First-principles data

At the DFT (PBEsol) level, the (111) face of manganese metal (Mn) [Pm-3n, No. 223] (4.1 Å thick) (remark: doubtful) shows a γ_surf of 3.22 J/m^2.
According to r2SCAN meta-GGA, Ca3LaMg4 [P4/mmm, No. 123] has a G-modulus of 15.2 GPa, an E of 38.6 GPa, a ν of 0.27, a crystallographic density Dx of 2.35 g/cm^3, an inverse volume compressibility of 28.1 GPa and an A^U of 3.6.
At the DFT (PBEsol) level, the (100) face of Hf5CN4 [C2/m, No. 12] (9.2 Å thick) shows a work function φ of 3.97 eV.
According to r2SCAN meta-GGA, La2AuZn5 [Cmcm] has a shortest Zn–Zn distance of 2.52 Å, a NN Au–Zn separation of 2.62 Å and a NN La–Zn separation of 3.15 Å.
According to r2SCAN+SOC, hole carriers in Tl2HgGeTe4 [I-42m, No. 121] (remark: The undoped crystal's own electrons and holes change the coefficient by 10 μV/K or more up to 10¹⁹ per cm³ at 300 K, up to 10²⁰ at 600 K and up to 10²⁰ at 900 K, and the second set's often at heavier doping and lower temperature too. Those values, of which some even have their sign reversed, hang on the gap, and on giving electrons and holes the same relaxation time. r2SCAN usually makes a gap too narrow. HSE06 gives these bands a gap of 0.32 eV) has a Seebeck coefficient at 900 K and a carrier concentration of 1e+18 cm⁻³ of -128 μV K⁻¹, a Seebeck coefficient at 900 K and a carrier concentration of 1e+19 cm⁻³ of -104 μV K⁻¹, a Seebeck coefficient at 900 K and a carrier concentration of 1e+20 cm⁻³ of 103 μV K⁻¹ and a Seebeck coefficient at 900 K and a carrier concentration of 1e+21 cm⁻³ of 104 μV K⁻¹.
According to HSE06+SOC, holes in γ-SnF2 [P41212] has a maximum PF/τ at 300 K of 4.6 ×10¹⁰ W/(m K² s), a maximum PF/τ at 600 K of 13 ×10¹⁰ W/(m K² s) and a maximum PF/τ at 900 K of 22 ×10¹⁰ W/(m K² s).
According to r2SCAN with HSE06 band edges, O_{i} in beta-lithium orthotantalate has an unpaired electron number in the q = +2 state of 0.00, an unpaired electron number in the q = +1 state of 1, an unpaired electron number in the q = 0 state of 0.00 and an unpaired electron number in the q = -2 state of 0.00.
According to r2SCAN meta-GGA, CrMn2Pd [Fm-3m, No. 225] has a wavenumber of the lowest-lying optical phonon at the Brillouin zone centre (negative if imaginary) of 143.8 cm^-1.
At the r2SCAN meta-GGA level, LaNiIn [Pnma] shows a NN Ni–In separation of 2.70 Å and a NN La–Ni separation of 2.75 Å.
At the G0W0 from r2SCAN, with spin-orbit coupling where it matters, at 300 K level, Bi2SeS2 [R-3m, No. 166] (start: r²SCAN, carriers: electrons) shows a m*_DOS (electrons, G0W0) of 0.25 mₑ.
At the r2SCAN+SOC level, AlGeTe [R-3m, No. 166] (remark: The undoped crystal's own electrons and holes change the coefficient by 10 μV/K or more up to 10¹⁸ per cm³ at 900 K, and the second set's often at heavier doping and lower temperature too. Those values hang on the gap, and on giving electrons and holes the same relaxation time. r2SCAN usually makes a gap too narrow. HSE06 gives these bands a gap of 1.19 eV) shows an undoped thermopower S at 600 K with relaxation time inversely proportional to the DOS of -647 μV K⁻¹ and an undoped thermopower S at 900 K with relaxation time inversely proportional to the DOS of -376 μV K⁻¹.
At the r2SCAN-L level, Cu3Au-type PdCu3 shows a formation enthalpy of -0.10 eV/atom.
According to r2SCAN+rVV10, Bi14Ta4.2Te16.8O65 glass (remark: a learned potential made the glass; this method failed its lab check; its conductivities tend to be low) has an Allen–Feldman thermal conductivity κAF at T = 600 K of 0.576 W m-1 K-1.
At the r2SCAN+rVV10 level, the (001) face of Sc(TeO3)(OH) [P2_1/m, No. 11] shows a γ_surf of 0.30 J/m^2.
At the r2SCAN+rVV10 level, KCuPuTe3 [Cmcm, No. 63] shows a Bader partial charge averaged over K sites of 0.81 e, a Bader partial charge averaged over Cu sites of 0.18 e, a Bader partial charge averaged over Pu sites of 1.59 e and a Bader partial charge averaged over Te sites of -0.86 e.
According to r2SCAN+SOC, tetragonal InTe [I4/mcm] (remark: The undoped crystal's own electrons and holes change the coefficient by 10 μV/K or more up to 10¹⁹ per cm³ at 300 K, up to 10²⁰ at 600 K and up to 10²⁰ at 900 K, and the second set's often at heavier doping and lower temperature too. Those values, of which some even have their sign reversed, hang on the overlap, and on giving electrons and holes the same relaxation time. r2SCAN can close a real gap. HSE06 gives these bands a gap of 0.15 eV) has an intrinsic Seebeck coefficient along the a axis at 300 K of -9 μV K⁻¹, an intrinsic Seebeck coefficient along the a axis at 600 K of -19 μV K⁻¹, an intrinsic Seebeck coefficient along the a axis at 900 K of -23 μV K⁻¹, an undoped thermopower at 300 K with ∇T along c of -163 μV K⁻¹, an undoped thermopower at 600 K with ∇T along c of -189 μV K⁻¹ and an undoped thermopower at 900 K with ∇T along c of -199 μV K⁻¹.
At the r2SCAN meta-GGA level, BaLaGa3O7 [Cmm2, No. 35] shows a constant-volume specific heat capacity at 298 K of 0.393 kJ/(kg K).
At the r2SCAN meta-GGA level, Cs4SrF6 [R-3c, No. 167] shows a formation enthalpy of -3.21 eV/atom.
According to r2SCAN meta-GGA, AgCuRhO4 [Imma, No. 74] has a magnetization M of 0.14 μ_B/atom.
According to r2SCAN meta-GGA, ordered Hf0.5Ti0.5NiCuGa [P-4m2, No. 115] (remark: metallic, and in good metals electrons carry most of the heat) has a ratio of bulk modulus to shear modulus of 3.05, a longitudinal wave velocity of 5.02 km s⁻¹, a transverse elastic wave velocity vt of 2.40 km s⁻¹, a Debye sound velocity vD of 2.70 km s⁻¹, a T_Debye of 338 K and a κph,min of 0.97 W m-1 K-1.
In experiments on Sc0.2Al0.8N (wurtzite, P63mc), the refractive index is 2.124 (film, at 1550 nm, in the basal plane, prism coupling). According to DFT (PBEsol), ordered Sc0.2Al0.8N [Immm, No. 71] (biaxially strained by -3.6% in the (001) plane) has an onset of the high-absorption region (α ≥ 10/μm) of 3.854 eV, a reflectance (589 nm) of 20.90 %, an index of refraction n for 589 nm light of 2.682, an extinction coefficient k at 589 nm of 0.065, an index of refraction n for 193 nm light of 2.844 and an extinction coefficient k at 193 nm of 0.715.
According to r2SCAN+rVV10, Ag2Zn3SiAs4 [P1, No. 1] has a crystallographic density Dx of 5.96 g/cm^3, a ΔE vs. competing phases of 63 meV per atom, an atomisation energy per atom of 2.97 eV/atom and a Fermi-level density of states of 0.12 per eV per atom.
According to r2SCAN meta-GGA, YScMgAl [F-43m, No. 216] has an Y 4d PDOS at EF (states/eV/Y atom) of 0.87, a Sc 3d PDOS at EF (states/eV/Sc atom) of 1.08 and an Al 3p PDOS at EF (states/eV/Al atom) of 0.072.
At the r2SCAN+rVV10 level, C2/c Cu6Sn5(110)/P6/mmm YB2(10-11) shows a shortest distance across the interface of 1.97 Å.
At the r2SCAN+rVV10 with HSE06 band edges level, V_{Ag} in Ag2CdGeTe3Se [Cm, No. 8] (growth conditions most conducive to defect formation) shows a midgap formation energy of 0.14 eV.
At the r2SCAN meta-GGA level, monoclinic Cu2SiS3 [Cc, No. 9] (remark: signs depend on the cell's orientation) shows a second-order nonlinear coefficient d33 of -97.2 pm/V, a second-order nonlinear coefficient d11 of -59.8 pm/V, a second-order nonlinear coefficient d32 of -31.0 pm/V, a second-order nonlinear coefficient d13 of 20.3 pm/V, a second-order nonlinear coefficient d31 of -11.7 pm/V and a second-order nonlinear coefficient d12 of -4.97 pm/V.
At the r2SCAN+rVV10 level, PmAg3Te3 [R-3, No. 148] shows a formation enthalpy of -0.66 eV/atom.
At the r2SCAN+rVV10 level, P4_2/nmc HfO2(100)/Pa-3 FeS2(100) shows an interfacial work of separation of 0.55 J/m^2, a shortest distance across the interface of 2.76 Å and an interface dipole of 0.47 eV.
At the r2SCAN+rVV10 level, TlHfSe2F [P2_1/m, No. 11] shows an average volume of thallium atoms by Bader partitioning of 29.6 Å3, an average volume of hafnium atoms by Bader partitioning of 12.6 Å3, an average volume of selenium atoms by Bader partitioning of 31.9 Å3 and an average volume of fluorine atoms by Bader partitioning of 15.9 Å3.
At the DD-RSH-CAM level, Al_{Zn} in Ca2CuZn2P3 [P6_3/mmc, No. 194] shows a (0/+) charge transition level above the VBM of 0.92 eV and a (0/+) charge transition level below the CBM of 0.02 eV.
In the lab, LiNO3 (R-3c) shows a = 4.692, c = 15.215 Å (single crystal, single-crystal X-ray diffraction). According to AM05, lithium nitrate (LiNO3) [R-3c, No. 167] has a unit-cell parameter a of 4.734 Å and a c-axis lattice parameter of 15.284 Å.
According to r2SCAN meta-GGA, the (100) face of NdNi4Cd [F-43m, No. 216] (terminated by half a plane of Cd, with 2 Ni beneath) has a direction-averaged surface stress (tensile positive) of 1.3 N/m.